Computed values

* Sr2NiMnO6 [P-3m1], pH: 7: a Pourbaix diagram (r2SCAN, with tabulated energies of ions and oxides) Pourbaix decomposition energy at pH 7 and 1.23 V 0.24 eV per atom, atomic fraction lost to dissolution or gas evolution at pH 7 and 1.23 V (excluding O and H) 50 %, volume of oxygen-bearing solid decomposition products relative to the original volume at 1.23 V and pH 7 0.4